DFT results

* sillenite-type Bi₁₂SiO₂₀: r²SCAN vibrational entropy S_vib at T = 50 K 135 J/(mol K), vibrational entropy S_vib at T = 100 K 333 J/(mol K), vibrational entropy S_vib at T = 200 K 657 J/(mol K), vibrational entropy S_vib at T = 298 K 908 J/(mol K), vibrational entropy S_vib at T = 600 K 1419 J/(mol K), vibrational entropy S_vib at T = 1000 K 1825 J/(mol K)
* orthorhombic CoNi₂ (Immm, No. 71): r²SCAN vibrational entropy S_vib at T = 50 K 3.0 J/(mol K), vibrational entropy S_vib at T = 100 K 18.3 J/(mol K), vibrational entropy S_vib at T = 200 K 53.7 J/(mol K), vibrational entropy S_vib at T = 298 K 79.8 J/(mol K), vibrational entropy S_vib at T = 600 K 129.6 J/(mol K), vibrational entropy S_vib at T = 1000 K 167.4 J/(mol K)
* monoclinic CuCrP₂S₆ (P2₁/c, No. 14): r2SCAN+rVV10 vibrational entropy S_vib at T = 50 K 23 J/(mol K), vibrational entropy S_vib at T = 100 K 73 J/(mol K), vibrational entropy S_vib at T = 200 K 172 J/(mol K), vibrational entropy S_vib at T = 298 K 250 J/(mol K), vibrational entropy S_vib at T = 600 K 408 J/(mol K), vibrational entropy S_vib at T = 1000 K 532 J/(mol K)
* Li2BeSiS4 (I-4): r²SCAN vibrational entropy S_vib at T = 50 K 8.8 J/(mol K), vibrational entropy S_vib at T = 100 K 36.8 J/(mol K), vibrational entropy S_vib at T = 200 K 104.0 J/(mol K), vibrational entropy S_vib at T = 298 K 161.6 J/(mol K), vibrational entropy S_vib at T = 600 K 285.6 J/(mol K), vibrational entropy S_vib at T = 1000 K 384.0 J/(mol K)
* monoclinic TiCl₃ (C2/c, No. 15): r2SCAN+U+rVV10 vibrational entropy S_vib at T = 50 K 14.0 J/(mol K), vibrational entropy S_vib at T = 100 K 41.2 J/(mol K), vibrational entropy S_vib at T = 200 K 89.6 J/(mol K), vibrational entropy S_vib at T = 298 K 124.4 J/(mol K), vibrational entropy S_vib at T = 600 K 190.8 J/(mol K), vibrational entropy S_vib at T = 1000 K 241.2 J/(mol K); vs experiment: TiCl3 (R-3): standard entropy = 139.7 J/(mol K) (298.15 K, evaluated compilation)
* LaTaN3 (Cm): r²SCAN vibrational entropy S_vib at T = 50 K 9.0 J/(mol K), vibrational entropy S_vib at T = 100 K 30.0 J/(mol K), vibrational entropy S_vib at T = 200 K 70.5 J/(mol K), vibrational entropy S_vib at T = 298 K 104.0 J/(mol K), vibrational entropy S_vib at T = 600 K 178.5 J/(mol K), vibrational entropy S_vib at T = 1000 K 238.5 J/(mol K)
* L10 MnPd (P4/mmm, No. 123): r²SCAN vibrational entropy S_vib at T = 50 K 4.8 J/(mol K), vibrational entropy S_vib at T = 100 K 20.4 J/(mol K), vibrational entropy S_vib at T = 200 K 47.6 J/(mol K), vibrational entropy S_vib at T = 298 K 65.8 J/(mol K), vibrational entropy S_vib at T = 600 K 99.8 J/(mol K), vibrational entropy S_vib at T = 1000 K 125.0 J/(mol K)
* clinopyroxene SrCoGe₂O₆: r2SCAN+U vibrational entropy S_vib at T = 50 K 12 J/(mol K), vibrational entropy S_vib at T = 100 K 49 J/(mol K), vibrational entropy S_vib at T = 200 K 131 J/(mol K), vibrational entropy S_vib at T = 298 K 199 J/(mol K), vibrational entropy S_vib at T = 600 K 347 J/(mol K), vibrational entropy S_vib at T = 1000 K 468 J/(mol K)
* rhombohedral Rb₃K₃SrI₈ (R-3m, No. 166): r2SCAN+rVV10 vibrational entropy S_vib at T = 50 K 213 J/(mol K), vibrational entropy S_vib at T = 100 K 423 J/(mol K), vibrational entropy S_vib at T = 200 K 669 J/(mol K), vibrational entropy S_vib at T = 298 K 814 J/(mol K), vibrational entropy S_vib at T = 600 K 1076 J/(mol K), vibrational entropy S_vib at T = 1000 K 1266 J/(mol K)
* Cs2Al2O(PO4)2 (P-1): r²SCAN vibrational entropy S_vib at T = 50 K 52 J/(mol K), vibrational entropy S_vib at T = 100 K 123 J/(mol K), vibrational entropy S_vib at T = 200 K 236 J/(mol K), vibrational entropy S_vib at T = 298 K 326 J/(mol K), vibrational entropy S_vib at T = 600 K 530 J/(mol K), vibrational entropy S_vib at T = 1000 K 704 J/(mol K)
* low-temperature phase MnBi (P63/mmc): r²SCAN vibrational entropy S_vib at T = 50 K 16.2 J/(mol K), vibrational entropy S_vib at T = 100 K 39.0 J/(mol K), vibrational entropy S_vib at T = 200 K 69.4 J/(mol K), vibrational entropy S_vib at T = 298 K 88.6 J/(mol K), vibrational entropy S_vib at T = 600 K 122.8 J/(mol K), vibrational entropy S_vib at T = 1000 K 148.2 J/(mol K)
* orthorhombic Cu₃GeO₄ (Pmn2₁, No. 31): r²SCAN vibrational entropy S_vib at T = 50 K 22.4 J/(mol K), vibrational entropy S_vib at T = 100 K 67.2 J/(mol K), vibrational entropy S_vib at T = 200 K 144.8 J/(mol K), vibrational entropy S_vib at T = 298 K 204.8 J/(mol K), vibrational entropy S_vib at T = 600 K 328.0 J/(mol K), vibrational entropy S_vib at T = 1000 K 426.4 J/(mol K)
* triclinic La₄Cu₆MnS₁₀ (P-1, No. 2): r²SCAN vibrational entropy S_vib at T = 50 K 86 J/(mol K), vibrational entropy S_vib at T = 100 K 256 J/(mol K), vibrational entropy S_vib at T = 200 K 533 J/(mol K), vibrational entropy S_vib at T = 298 K 722 J/(mol K), vibrational entropy S_vib at T = 600 K 1075 J/(mol K), vibrational entropy S_vib at T = 1000 K 1340 J/(mol K)
* (CH6N3)(BF4) (R3m): r2SCAN+rVV10 vibrational entropy S_vib at T = 50 K 27 J/(mol K), vibrational entropy S_vib at T = 100 K 74 J/(mol K), vibrational entropy S_vib at T = 200 K 150 J/(mol K), vibrational entropy S_vib at T = 298 K 213 J/(mol K), vibrational entropy S_vib at T = 600 K 366 J/(mol K), vibrational entropy S_vib at T = 1000 K 507 J/(mol K)
* Nb3S4 (P63/m): r²SCAN vibrational entropy S_vib at T = 50 K 11.2 J/(mol K), vibrational entropy S_vib at T = 100 K 44.8 J/(mol K), vibrational entropy S_vib at T = 200 K 117.6 J/(mol K), vibrational entropy S_vib at T = 298 K 175.0 J/(mol K), vibrational entropy S_vib at T = 600 K 288.4 J/(mol K), vibrational entropy S_vib at T = 1000 K 375.9 J/(mol K)
* orthorhombic La₂TiS₅ (Pnma, No. 62): r²SCAN vibrational entropy S_vib at T = 50 K 18.4 J/(mol K), vibrational entropy S_vib at T = 100 K 69.6 J/(mol K), vibrational entropy S_vib at T = 200 K 166.4 J/(mol K), vibrational entropy S_vib at T = 298 K 236.0 J/(mol K), vibrational entropy S_vib at T = 600 K 369.6 J/(mol K), vibrational entropy S_vib at T = 1000 K 469.6 J/(mol K)
* trigonal Na₅Al(PO₄)₂F₂ (P-3, No. 147): r²SCAN vibrational entropy S_vib at T = 50 K 18 J/(mol K), vibrational entropy S_vib at T = 100 K 83 J/(mol K), vibrational entropy S_vib at T = 200 K 227 J/(mol K), vibrational entropy S_vib at T = 298 K 346 J/(mol K), vibrational entropy S_vib at T = 600 K 603 J/(mol K), vibrational entropy S_vib at T = 1000 K 817 J/(mol K)
* AgScTe2O8 (Cmmm): r²SCAN vibrational entropy S_vib at T = 50 K 19 J/(mol K), vibrational entropy S_vib at T = 100 K 65 J/(mol K), vibrational entropy S_vib at T = 200 K 162 J/(mol K), vibrational entropy S_vib at T = 298 K 245 J/(mol K), vibrational entropy S_vib at T = 600 K 426 J/(mol K), vibrational entropy S_vib at T = 1000 K 572 J/(mol K)
* orthorhombic SrMnO₂I (Cmcm, No. 63): r2SCAN+U vibrational entropy S_vib at T = 50 K 21.0 J/(mol K), vibrational entropy S_vib at T = 100 K 55.0 J/(mol K), vibrational entropy S_vib at T = 200 K 108.5 J/(mol K), vibrational entropy S_vib at T = 298 K 147.5 J/(mol K), vibrational entropy S_vib at T = 600 K 226.5 J/(mol K), vibrational entropy S_vib at T = 1000 K 288.0 J/(mol K)
* tetragonal Ba₂CaSi₄B₂O₁₄ (I-42m, No. 121): r²SCAN vibrational entropy S_vib at T = 50 K 30 J/(mol K), vibrational entropy S_vib at T = 100 K 99 J/(mol K), vibrational entropy S_vib at T = 200 K 242 J/(mol K), vibrational entropy S_vib at T = 298 K 368 J/(mol K), vibrational entropy S_vib at T = 600 K 667 J/(mol K), vibrational entropy S_vib at T = 1000 K 932 J/(mol K)
* monoclinic CoMnSc₂O₆ (P2₁/c, No. 14): r2SCAN+U vibrational entropy S_vib at T = 50 K 6 J/(mol K), vibrational entropy S_vib at T = 100 K 31 J/(mol K), vibrational entropy S_vib at T = 200 K 102 J/(mol K), vibrational entropy S_vib at T = 298 K 168 J/(mol K), vibrational entropy S_vib at T = 600 K 317 J/(mol K), vibrational entropy S_vib at T = 1000 K 438 J/(mol K)
* rhombohedral KScO₂ (R-3m, No. 166): r²SCAN vibrational entropy S_vib at T = 50 K 3.2 J/(mol K), vibrational entropy S_vib at T = 100 K 16.8 J/(mol K), vibrational entropy S_vib at T = 200 K 52.0 J/(mol K), vibrational entropy S_vib at T = 298 K 82.0 J/(mol K), vibrational entropy S_vib at T = 600 K 144.8 J/(mol K), vibrational entropy S_vib at T = 1000 K 194.0 J/(mol K)
* orthorhombic ZnGaCrO₄ (Imma, No. 74): r2SCAN+U vibrational entropy S_vib at T = 50 K 4.2 J/(mol K), vibrational entropy S_vib at T = 100 K 21.7 J/(mol K), vibrational entropy S_vib at T = 200 K 68.6 J/(mol K), vibrational entropy S_vib at T = 298 K 114.1 J/(mol K), vibrational entropy S_vib at T = 600 K 217.0 J/(mol K), vibrational entropy S_vib at T = 1000 K 301.7 J/(mol K)
* orthorhombic CuSbTe₂ (Pnma, No. 62): r2SCAN+rVV10 vibrational entropy S_vib at T = 50 K 35.2 J/(mol K), vibrational entropy S_vib at T = 100 K 80.8 J/(mol K), vibrational entropy S_vib at T = 200 K 141.6 J/(mol K), vibrational entropy S_vib at T = 298 K 180.0 J/(mol K), vibrational entropy S_vib at T = 600 K 248.8 J/(mol K), vibrational entropy S_vib at T = 1000 K 299.2 J/(mol K)